DFT results

r2SCAN+rVV10 predicts that ordered Sn<sub>0.25</sub>Ge<sub>0.75</sub>O [P1, #1] (biaxially strained by +1.5% in the (001) plane) has an a-axis lattice constant of 4.881 Å, a unit cell dimension b of 5.191 Å, a c lattice constant of 5.298 Å, a theoretical density of 4.963 g/cm^3, an average nearest-neighbor distance ⟨d<sub>NN</sub>⟩ of 1.940 Å and a minimum first-shell distance around Ge of 1.897 Å.

r²SCAN predicts that Cu<sub>2</sub>SnTe<sub>3</sub> [Imm2, #44] has an a-axis lattice constant of 4.364 Å, a unit cell dimension b of 12.98 Å and a c lattice constant of 6.081 Å. When it is measured, a = 4.274, b = 12.833 Å (powder XRD, on the paper's own axes).